Zr₄Zn₂N (space group Fd-3m); r2SCAN; wavelength (dip in reflectance) 520 nm; reflectance (dip in reflectance) 51 %
Mn₄O(PO₄)₂ (space group P2₁/c); r2SCAN+U; hole mass (along a) 2.4 m_e; hole mass (along b) 7.9 m_e
LuN (space group Fm-3m), at T = 300 K; r2SCAN; cubic forces at classical thermal displacements percent of harmonic 11; four phonon percent of heat carrying phonons scattering 12; tunnelling percent of conductivity 1
CdCl6 (space group P-1); r2SCAN+rVV10; distance to the next valence band 0.02 eV
Si–SiGe (56.25% Ge) heterointerface (substrate: Si₀.₄₃₇₅Ge₀.₅₆₂₅(110)); HSE06 + spin-orbit coupling; electron barrier from the first layer into the second 0.343 eV; hole barrier from the first layer into the second -0.317 eV; theoretical first layer's gap 0.955 eV; theoretical second layer's gap 0.981 eV
orthorhombic Ga₂Se₃, at T = 300 K; r2SCAN+rVV10; median speed (heat carriers along the worst direction) 1.3 km/s; median lifetime (heat carriers along the worst direction) 32 ps
Y3Pd3Zn8 (space group Immm); r2SCAN; permittivity at 633 nm (ε1) -10; permittivity at 633 nm (ε2) 15
CrPtAl (space group P6₃/mmc); r2SCAN; net moment 0.00 μB per atom
CdIBr2 (space group P-1); r2SCAN+rVV10 shifted to the HSE06 gap; refractive index at 589 nm (at 28° from a) 1.92; refractive index at 589 nm (at 13° from c) 1.94; refractive index at 589 nm (at 23° from b) 2.29
YBCO-124 (Ba2YCu4O8); r2SCAN; unscreened plasma energy of free electrons 2.37 eV; least unscreened plasma energy over polarisations 0.53 eV; lowest plasmon 1.08 eV; width of clear window above plasmon 0.00 eV; sunlight absorbed by an opaque piece 69 %; daylight through a 10 nm film 65 %
Cu₃ZnCr₈Se₁₆ (space group R3m); r2SCAN; rms displacement along one axis at 0 K (Cu) 0.047 Å; rms displacement along one axis at 0 K (Zn) 0.046 Å; rms displacement along one axis at 0 K (Cr) 0.043 Å; rms displacement along one axis at 0 K (Se) 0.040 Å
1T-TiTe2 (space group P-3m1); r2SCAN; resistivity at 300 K (a) 63 μΩ cm; resistivity at 300 K (c) 480 μΩ cm [expt.: resistivity 439 μΩ cm (single crystal, 295 K)]
CdSnGeO5 (space group C2/c); PBEsol; energy of formation -1.58 eV per atom
SrMo₆Te₈ (space group R-3); r2SCAN+rVV10; states at the Fermi level per eV per atom of its element (Sr 4d) 0.10; states at the Fermi level per eV per atom of its element (Mo 4d) 0.60; states at the Fermi level per eV per atom of its element (Te 5s) 0.010; states at the Fermi level per eV per atom of its element (Te 5p) 0.33
ordered Zr₀.₂₅Hf₀.₇₅Se₂ (space group R-3m); N12; theoretical smallest direct gap 0.325 eV
PtVB₅P₆O₂₆(001) (space group Pnc2); r2SCAN (remark: may be polar); surface energy 2.26 J/m²